{"compound": "monoclinic VTiAgO₅", "space_group": "C2/c, No. 15", "system": "free holes", "method": "HSE06 + spin-orbit coupling", "remark": "The holes are so heavy that they may hop rather than move in bands, which the calculation assumes", "highest power factor over relaxation time (300 K) [×10¹⁰ W/(m K² s)]": 15, "highest power factor over relaxation time (600 K) [×10¹⁰ W/(m K² s)]": 16, "highest power factor over relaxation time (900 K) [×10¹⁰ W/(m K² s)]": 15}
{"compound": "ErNiIn", "space_group": "P-62m", "method": "r²SCAN", "interband ε2 (0.5 eV)": 36, "interband ε2 (0.75 eV)": 33, "interband ε2 (1 eV)": 35, "interband ε2 (1.25 eV)": 22, "interband ε2 (1.5 eV)": 19, "interband ε2 (2 eV)": 17}
{"compound": "orthorhombic CrCuGeS₄", "space_group": "Imma, No. 74", "system": "at T = 300 K", "method": "r²SCAN", "frequency below which heat is carried (50%) [cm-1]": 50, "frequency below which heat is carried (90%) [cm-1]": 112}
{"compound": "tetragonal Al₃Cu", "space_group": "P4₂/n, No. 86", "method": "r²SCAN", "nearest neighbours (Cu–Al) [Å]": 2.48}
{"compound": "orthorhombic AlVB", "space_group": "Cmcm, No. 63", "method": "optPBE-vdW", "density of states within about 0.2 eV of the Fermi level [states/eV per atom]": 0.643}
{"compound": "hexagonal Os₄Re₃W₂B", "space_group": "P6₃/mmc, No. 194", "system": "treated as non-magnetic", "method": "r²SCAN", "density [g/cm³]": 20.39, "cohesive energy [eV/atom]": 7.63, "states at Fermi level [per eV per atom]": 0.536}
{"compound": "Cu2CrS4", "system": "Au substituting for Cu in a sheet, 1 in 8", "method": "r²SCAN", "lattice constant a [Å]": 5.286, "height between the outermost atoms [Å]": 2.721, "mean distance from the doped site to its 4 nearest neighbours [Å]": 2.431, "change in area per atom [%]": 1.665}
{"compound": "Ra2EuUO6", "space_group": "P21/c", "method": "HSE", "theoretical band gap [eV]": 1.57}
{"compound": "CeNiPuO6", "space_group": "P-31c", "method": "r2SCAN+U", "electron density of states mass [m_e]": 12, "effective density of conduction states at 300 K [per cm³]": 1e+21, "distance to the next conduction band of its spin [eV]": 0.00, "distance to the conduction bottom of the other spin [eV]": 0.37, "hole mass [m_e]": 20, "hole density of states mass [m_e]": 15}
{"compound": "cubic ordered In₀.₇₅Al₀.₂₅Sb", "space_group": "P-43m, No. 215", "system": "free holes", "method": "r2SCAN + spin-orbit coupling", "remark": "The undoped crystal's own electrons and holes change the coefficient by 10 μV/K or more up to 10¹⁸ per cm³ at 600 K and up to 10¹⁹ at 900 K, and the second set's often at heavier doping and lower temperature too. Those values, of which some even have their sign reversed, hang on the gap, and on giving electrons and holes the same relaxation time. r2SCAN usually makes a gap too narrow. HSE06 gives these bands a gap of 0.60 eV", "highest power factor over relaxation time (with a coefficient of at least 100 microvolt per K, 600 K) [×10¹⁰ W/(m K² s)]": 15, "highest power factor over relaxation time (with a coefficient of at least 100 microvolt per K, 900 K) [×10¹⁰ W/(m K² s)]": 34}
{"compound": "tetragonal InLa₄", "space_group": "I4/m, No. 87", "method": "r²SCAN", "absorption of a small sphere in water (400 to 700 nm) [μm²/μm³]": 15, "absorption of a small sphere in water (700 to 1350 nm) [μm²/μm³]": 3.5}
{"compound": "monoclinic Sn₂CuCa", "space_group": "P2₁/m, No. 11", "method": "r²SCAN", "interband ε2 (0.5 eV)": 25, "interband ε2 (0.75 eV)": 17, "interband ε2 (1 eV)": 13, "interband ε2 (1.25 eV)": 20, "interband ε2 (1.5 eV)": 20, "interband ε2 (2 eV)": 18}
{"compound": "cubic Sn₂Ag₃Si₃P₆", "space_group": "I-43m, No. 217", "system": "temperature: 300", "method": "Boltzmann equation in PET-MAD, on a structure that the potential relaxed and DFT didn't", "mean width of the phonons, as a share of their frequency, at 300 K by the Boltzmann equation in a learned potential [%]": 3.66, "share of the heat-carrying phonons' scattering that is by four-phonon collisions at 300 K by the Boltzmann equation in a learned potential [%]": 10.4}
{"compound": "orthorhombic FeB", "space_group": "Cmcm, No. 63", "system": "(010) surface plane, top layer Fe, then B", "method": "r²SCAN", "moment within spheres of topmost atoms (Fe) [μB]": 1.77}
{"compound": "orthorhombic GaMg₂BiN₄", "space_group": "Pmn2₁, No. 31", "method": "r²SCAN", "density [g/cm³]": 5.90, "energy above competing phases [meV/atom]": 229, "cohesive energy [eV/atom]": 3.78}
{"compound": "IrGe", "space_group": "Pnma", "system": "Ge 3d core level, reference: germanium, in space group 227", "method": "r²SCAN", "binding energy from the Fermi level [eV]": 28.78, "binding energy shift [eV]": -0.58, "initial state part of the shift [eV]": -0.31, "screening part of the shift [eV]": -0.28}
{"compound": "monoclinic NbInSr₂O₆", "space_group": "C2/m, No. 12", "method": "HSE", "theoretical band gap [eV]": 5.17}
{"compound": "Sr2AsCl", "space_group": "R-3m", "method": "PBEsol+D3", "remark": "without LO-TO splitting", "highest zone-center phonon frequency [cm⁻¹]": 164}
{"compound": "rhombohedral SnCr₂CdO₆", "space_group": "R3, No. 146", "method": "PBEsol+DMFT", "largest lasting moment of a d shell in the paramagnet [μB]": 2.924, "largest instantaneous moment of a d shell [μB]": 3.058}
{"compound": "orthorhombic Ag₃SrBa", "space_group": "Cmcm, No. 63", "method": "r²SCAN", "interband ε2 (0.5 eV)": 43, "interband ε2 (0.75 eV)": 28, "interband ε2 (1 eV)": 22, "interband ε2 (1.25 eV)": 25, "interband ε2 (1.5 eV)": 19, "interband ε2 (2 eV)": 10}
{"compound": "cubic OsZrNa₂O₆", "space_group": "Fm-3m, No. 225", "method": "r²SCAN", "states at the Fermi level per eV per atom of its element (Zr 4d)": 0.080, "states at the Fermi level per eV per atom of its element (Os 5d)": 1.35, "states at the Fermi level per eV per atom of its element (O 2p)": 0.23}
{"compound": "CdSb-type ZnAs", "method": "r²SCAN", "rms displacement at 298 K (Zn, a) [Å]": 0.119, "rms displacement at 298 K (Zn, b) [Å]": 0.105, "rms displacement at 298 K (Zn, c) [Å]": 0.109, "rms displacement at 298 K (As, a) [Å]": 0.084, "rms displacement at 298 K (As, b) [Å]": 0.087, "rms displacement at 298 K (As, c) [Å]": 0.089}
{"compound": "hexagonal KSrCO₃F", "space_group": "P-6m2, No. 187", "method": "r²SCAN", "highest polar longitudinal frequency [cm-1]": 1519}
{"compound": "MnReIr8", "space_group": "P4/m", "system": "spins 120° spiral", "method": "GGA-PBEsol", "remark": "doubtful", "energy relative to the parallel start [meV per Mn atom]": 19.86}
{"compound": "orthorhombic Al₂Ca₅P₆", "space_group": "Pbam, No. 55", "method": "r²SCAN", "elastic constant (C11) [GPa]": 138, "elastic constant (C12) [GPa]": 21.9, "elastic constant (C13) [GPa]": 27.7, "elastic constant (C22) [GPa]": 118, "elastic constant (C23) [GPa]": 38.7, "elastic constant (C33) [GPa]": 135}
{"compound": "orthorhombic PdYAs", "space_group": "Pnma, No. 62", "system": "at T = 300 K", "method": "r²SCAN", "remark": "metallic, and in good metals electrons carry most of the heat; the lattice part leaves out scattering by electrons, so may be too high", "lattice thermal conductivity within one 100 nm grain (a) [W/(m K)]": 1.3, "lattice thermal conductivity within one 100 nm grain (b) [W/(m K)]": 1.9, "lattice thermal conductivity within one 100 nm grain (c) [W/(m K)]": 1.3}
{"compound": "Ag3In4Sn", "space_group": "P3m1", "system": "neutral In-on-Sn antisite, 32-atom cell, from the pure elements", "method": "r2SCAN+SOC", "remark": "doubtful: it includes the strain energy of another functional's geometry", "formation energy [eV]": -0.31}
{"compound": "ZnAl2O4 spinel", "space_group": "Fd-3m", "method": "r²SCAN", "remark": "without LO-TO splitting", "highest zone-center phonon frequency [cm⁻¹]": 781, "lab value": "highest zone-centre phonon 758 cm⁻¹ (single crystal, Raman)"}
{"compound": "monoclinic NbCsS₃", "space_group": "P2₁/m, No. 11", "method": "r2SCAN+rVV10", "quadrupole coupling size (Nb) [MHz]": 31.1, "highest NQR line (Nb) [MHz]": 4.94}
{"compound": "monoclinic Mn₆O₁₁F", "space_group": "C2, No. 5", "method": "r2SCAN+U", "formation energy [eV per atom]": -1.90}
{"compound": "rhombohedral MgTiMoP₃O₁₂", "space_group": "R3c, No. 161", "method": "r2SCAN+U", "nearest neighbours (P–O) [Å]": 1.49, "nearest neighbours (Ti–O) [Å]": 1.88, "nearest neighbours (Mo–O) [Å]": 2.03, "nearest neighbours (Mg–O) [Å]": 2.12}
{"compound": "NiAsTe", "space_group": "P21/c", "method": "r²SCAN", "absorption of a small sphere in water (400 to 700 nm) [μm²/μm³]": 12, "absorption of a small sphere in water (700 to 1350 nm) [μm²/μm³]": 5.2}